Computed values

La3Ir2Sn7 (Cmmm) by r2SCAN => formation energy relative to the convex hull 21 meV atom⁻¹, cohesive energy of the solid 4.78 eV atom⁻¹, density of states at the Fermi energy 0.48 per eV per atom, γ_band 13.6 mJ/(mol K²), mass per unit volume 8.76 g/cm³, E_form (SOC) -0.704 eV atom⁻¹
Sc4Rh2PdSn (R-3m) by r2SCAN => formation energy relative to the convex hull 102 meV atom⁻¹, cohesive energy of the solid 5.15 eV atom⁻¹, density of states at the Fermi energy 0.49 per eV per atom, γ_band 9.28 mJ/(mol K²), mass per unit volume 6.91 g/cm³, E_form (SOC) -0.854 eV atom⁻¹
AlMoB MAB phase by r2SCAN with the coupling to phonons => Sommerfeld coefficient γ (r2SCAN, SOC-corrected where applicable) 1.96 mJ/(mol K²) [experimental value: Sommerfeld coefficient = 1.941 mJ/(mol K²) (from the low-temperature heat capacity, on a polycrystal)]
SbSiTe₃ (R-3) by r2SCAN+rVV10, quasi-harmonic to first order, at constant pressure, with the electrons' part, if any => heat capacity at constant pressure at 300 K (r2SCAN) 118.5 J/(mol K)
HfIrGe (P-62m) by r2SCAN => formation energy relative to the convex hull 15 meV atom⁻¹, cohesive energy of the solid 6.67 eV atom⁻¹, density of states at the Fermi energy 0.13 per eV per atom, γ_band 0.96 mJ/(mol K²), mass per unit volume 14.46 g/cm³, E_form (SOC) -0.883 eV atom⁻¹
As₁₀Ge₄₀S₇Te₄₃ glass by r2SCAN+rVV10 (remark: a learned potential made the glass) => phonon entropy Sph (T = 300 K) 5.16 k_B per atom, zero-point vibrational energy 24.1 meV atom⁻¹
Nb₂TiC₂ (C2/m), double counting: fixed, bands: r2scan, kelvin: 600 by r2SCAN+DMFT at 600 K with a fixed double counting => share of the density of states projected onto magnetic ions at the poorer gap edge in dynamical mean-field theory (0 if there is no gap or a wide band sets it) 0.00 %, electronic heat capacity coefficient by DMFT 5.30 mJ/(mol K²)
ScNi2 (Fd-3m) by r2SCAN => isochoric heat capacity CV at T = 50 K 14.7 J/(mol K), isochoric heat capacity CV at T = 100 K 42.0 J/(mol K), isochoric heat capacity CV at T = 200 K 63.3 J/(mol K), isochoric heat capacity CV at T = 298 K 69.3 J/(mol K), isochoric heat capacity CV at T = 600 K 73.5 J/(mol K), isochoric heat capacity CV at T = 1000 K 74.4 J/(mol K)